Crystal; Symmetry; System; experimental value; Functional; Remark; Result
LuCuSi; #186; -; -; DFT (r2SCAN); without LO-TO splitting; highest optical phonon frequency at Γ 333 cm^-1
Ti3Ru2Zn; #123; -; -; PET-OMAD-S (machine-learned potential); -; wavenumber of the lowest-lying optical phonon at the Brillouin zone centre (negative if imaginary) 106.6 cm^-1
Be2TeSe; I-42d; interstitial H; -; DD-RSH-CAM; -; "ε(+/-) − E_v 1.33 eV; E_c − ε(+/-) 1.95 eV"
ScIn3S6; #11; -; -; r2SCAN+rVV10; -; magnetization M 0.00 Bohr magnetons per atom
Ba3P3N7(100) surface; #13; a half-occupied layer of Ba termination above N, from the bulk band edges; -; DFT (r2SCAN); -; surface EA -0.46 eV
Ba2Pt; #136; -; -; DFT (r2SCAN); -; "EFG V_zz (Ba) 5.28 ×10²¹ V/m²; η_Q(Ba) 0.72; unsigned quadrupole coupling constant (QCC) of Ba 30.2 MHz; frequency of the uppermost Ba NQR line 16.3 MHz"
Bi12O17(CO3); #146; -; -; hybrid DFT (HSE06); -; magnetization M 0.00 Bohr magnetons per atom
Tl3InP2Bi2; #5; -; -; DFT (PBEsol); -; "DOS near E_F (about ±0.4 eV) 0.161 states/eV per atom; Γ-point frequency of the computational cell's topmost phonon branch 288.5 cm^-1; energy relative to the composition-weighted average of In2PBi and Tl2PBi in their I-42d forms 2.315 meV/atom"
orthorhombic TiSi(001) on top of cubic Ir(111); -; -; -; r2SCAN+rVV10; -; "W_sep 4.57 J/m2; shortest interatomic distance across the interface 2.30 Å; work function of TiSi minus that of Ir -1.68 eV"
VNi6Pt; #187; -; -; r2SCAN+SOC; -; "V orbital moment for magnetization along the c axis -0.012 μB; V orbital magnetic moment (spin quantization axis along a) 0.003 μB; Pt orbital magnetic moment (spin quantization axis along a) 0.060 μB"
Y2O3; #167; -; "Y2O3 (Ia-3): shear modulus 66.3 GPa (single crystal, 295 K, Brillouin spectroscopy), Poisson's ratio 0.3 (polycrystal, 99.99% dense, ultrasonic pulse-echo), density 5.01 g/cm³ (298 K), bulk modulus 145 GPa; Y2O3 (bixbyite, Ia-3): Young's modulus 175 GPa"; DFT (r2SCAN); -; "G 66.6 GPa; E-modulus 174 GPa; Poisson's ratio σ 0.30; density 5.15 g/cm3; B 143 GPa; universal elastic anisotropy index 0.20"
(VxGa1−x)2O3 (x = 0.75); #15; disordered solid solution; -; r2SCAN+U; -; ΔH_f -2.41 eV per atom
La2Cu2O5; #55; -; -; PBEsol+DMFT; -; "maximum dynamically screened moment of a d shell in the paramagnetic state 0.779 μB; max. instantaneous d moment 0.921 μB"
SrCaCdTeO6; #8; -; -; hybrid DFT (HSE06); -; electron effective mass 0.37 m_e
Ti8Zn2C3N3; #164; -; -; DFT (r2SCAN); -; "titanium 3d density of states at the Fermi energy per eV per titanium atom 0.60; zinc 3d density of states at the Fermi energy per eV per zinc atom 0.022; carbon 2p density of states at the Fermi energy per eV per carbon atom 0.052; nitrogen 2p density of states at the Fermi energy per eV per nitrogen atom 0.069"
Mg2FeRuO6; R3; -; -; GW (G0W0@r2SCAN); -; "computed minimum direct band gap 2.06 eV; abs(E_VBM↑ − E_VBM↓) 0.07 eV; energy separation between the spin-up and spin-down conduction band minima 0.63 eV; Z_VBM 0.70; quasiparticle renormalization factor Z at the CBM 0.68"